In experiments on unstrained Ti (P63/mmc), the volume is 17.66 Å³/atom (diffraction). AM05 gives alpha-Ti (space group P63/mmc) (-0.5% uniaxial strain along [11-20]) a volume of 16.6 Å³/atom. r2SCAN predicts that YPdGa (space group P-6m2) has a volume of 20.2 Å³/atom. r2SCAN predicts that Re4Ta3Ti (space group Im-3m) has a volume of 15.9 Å³/atom. PBEsol predicts that Ga2Ni3As (space group Pnma) has a volume of 13.1 Å³/atom.